Li7Rh in P4/mmm, #123 | r2SCAN meta-GGA | calculated energy gap 0.00 eV
ReTeS in F-43m, #216 | HSE06 hybrid DFT | calculated energy gap 0.57 eV
AlBAs2 in I-42d | HSE06 hybrid DFT | calculated energy gap 1.46 eV
YAg2 in I4/mmm | r2SCAN+rVV10 | calculated energy gap 0.00 eV
Gd3Ru in Pnma, #62 | r2SCAN meta-GGA | calculated energy gap 0.00 eV
MnSiF6 in P312, #149 | r2SCANh | calculated energy gap 6.43 eV
LiTl3Br6 in Fm-3m | HSE06 hybrid DFT | calculated energy gap 1.62 eV
hexagonal diamond (C) | DFT (PBE) | calculated energy gap 3.92 eV; vs measured: C (adamantine): band gap = 5.6 eV (300 K)
NaTl2LaF6 in C2/c, #15 | r2SCAN+rVV10 | calculated energy gap 4.48 eV
GaP, at the lattice parameters of GaAs | HSE06 hybrid DFT | calculated energy gap 1.80 eV; vs measured: GaP (F-43m): band gap = 2.24 eV (p-type)
GaGeTe in R-3m, #166, 2D sheet, 2 monolayers | r2SCAN+D3(BJ) | calculated energy gap 0.80 eV
LaFeBeB in Pc, #7 | r2SCAN+rVV10 | calculated energy gap 0.00 eV
NaTaO3 in Cmcm, #63 | HSE06 hybrid DFT | calculated energy gap 4.67 eV; vs measured: NaTaO3 (perovskite, Pnma): band gap = 4.0 eV (powder, diffuse reflectance)
Li2ZnSiS4 in I-4, #82 | HSE06 hybrid DFT | calculated energy gap 4.47 eV; vs measured: Li2ZnSiS4 (orthorhombic): band gap = 3.9 eV
YBi3O4S2 in Pm, #6 | HSE06 hybrid DFT | calculated energy gap 2.11 eV
CsTaS3 in Cmc21, #36 | HSE06 hybrid DFT | calculated energy gap 1.28 eV
Cd2Sn3O8 in C2/m, on the lattice of Zn2Sn3O8 | HSE06@PBE | calculated energy gap 3.09 eV
BiSiTe3 in R-3, #148 | HSE06 hybrid DFT | calculated energy gap 1.24 eV; vs measured: band gap = 0.25 eV (infrared absorption edge)
Na2PdAs2 in P21/c | r2SCAN meta-GGA | calculated energy gap 0.09 eV
TlCl2 in I-42m | HSE06 hybrid DFT | calculated energy gap 2.72 eV
Sn4Sb5Te3 in P3m1, no spin | r2SCAN+rVV10 | calculated energy gap 0.00 eV
Cs2MgSiO4 in Cmc21, #36 | DD-r2SCANH with spin-orbit coupling | calculated energy gap 7.64 eV
PtGeS in Pca21, #29 | HSE06 with spin-orbit coupling | calculated energy gap 1.39 eV
AgUF6 in P42/mcm, #132 | r2SCAN+U | calculated energy gap 2.44 eV